DFT results

C11H8Br3O7Re in P-1 / r²SCAN+rVV10 / mean Re Bader volume 13.6 Å3 / mean H Bader volume 4.5 Å3 / mean C Bader volume 9.5 Å3 / mean O Bader volume 16.5 Å3 / mean Br Bader volume 33.2 Å3
GaZnAuPd in F-43m / r²SCAN / ε2 at 0.5 eV excluding the intraband (Drude) term 31 / ε2 at 0.75 eV excluding the intraband (Drude) term 7.6 / ε2 at 1 eV excluding the intraband (Drude) term 3.8 / ε2 at 1.25 eV excluding the intraband (Drude) term 3.0 / ε2 at 1.5 eV excluding the intraband (Drude) term 1.9 / ε2 at 2 eV excluding the intraband (Drude) term 2.5
ZrCu2Cs2Te4 in C222 / r²SCAN+rVV10 / energy above the hull (EAH) 0.0 meV per atom / cohesive energy 3.78 eV per atom / crystal density 5.55 g/cc / ΔHf (incl. SOC) -0.903 eV per atom
AgIrSc2C in P4/mmm / r²SCAN / zz component of the Sc electric-field-gradient tensor in its principal axis system -6.97 ×10²¹ V/m² / EFG asymmetry (Sc) 0.48 / magnitude of the Sc quadrupole coupling constant 37.1 MHz / highest pure quadrupole resonance frequency of scandium 7.76 MHz / zz component of the Ag electric-field-gradient tensor in its principal axis system -2.33 ×10²¹ V/m² / EFG asymmetry (Ag) 0.00
CoFe2Si in Pmmm / r²SCAN / avg. Im ε_inter for λ from 800 to 2500 nm 33
non-crystalline Ge0.32Sb0.37S0.31 / r²SCAN+rVV10 (remark: a learned potential made the glass) / mass per unit volume 4.777 g/cc / tensile modulus 34.969 GPa / mean number of nearest neighbours 3.043 / average bond distance 2.563 angstrom / formation energy -0.029 eV per atom
AlMn2 in I4/mmm / r²SCAN+DMFT at 600 K with a fixed double counting, paramagnetic / PM-state E_gap (DMFT) 0.0 eV
Ca2In6Sn in P-3m1 / r²SCAN / (ρλ)_max (worst transport axis) 25.4 ×10⁻¹⁶ Ω m²
IrAl2 in I4_1/amd / SG4 / volume per atom 15 Å³/atom
In4Ca in Imma / r²SCAN / zz component of the Ca electric-field-gradient tensor in its principal axis system -0.59 ×10²¹ V/m² / EFG asymmetry (Ca) 0.74 / magnitude of the Ca quadrupole coupling constant 0.579 MHz / highest pure quadrupole resonance frequency of calcium 0.117 MHz
Al2O3, P migration by the interstitial mechanism, θ-phase, charge +5 / r²SCAN (remark: r2SCAN's barrier changed by +0.41 eV from the smaller supercell to the larger, so it may not be converged in the cell's size; In r2SCAN a form with the displaced host atom further from the guest, or the host further rearranged, lies up to 0.6 eV below the lowest compact form; this method missed its lab check) / migration energy Em parallel to [0 1 0] 2.92 eV
CuPt4La2P3 in P-4m2 / r²SCAN / Cu 3d electron count per atom (filled states) 9.7 / DOS-weighted average of E − EF over occupied Cu 3d states -2.95 eV / P 3p electron count per atom (filled states) 3.6 / DOS-weighted average of E − EF over occupied P 3p states -4.80 eV
Mg3ZnTe4 in P-43m, Zn on Mg's site, in the growth that favours it most / r²SCAN+rVV10 with HSE06 band edges / formation energy (charge +2, Fermi level at VBM) 0.88 eV / formation energy (charge 0, Fermi level at VBM) 0.06 eV
HgSn2Cd2Te5 in P1 / GGA-PBEsol / crystal density 7.604 g/cc / mean nearest-neighbour distance 3.011 angstrom
Al9RhBa in P6_3/mmc / r²SCAN / calculated band-gap energy 0.0 eV
alpha-tin monosulfide / r²SCAN+rVV10 / calculated derivative of the smallest direct gap with respect to ln V 4.46 eV / bulk modulus 30.8 GPa; vs measured: bulk modulus = 36.6 GPa (synchrotron powder XRD under pressure)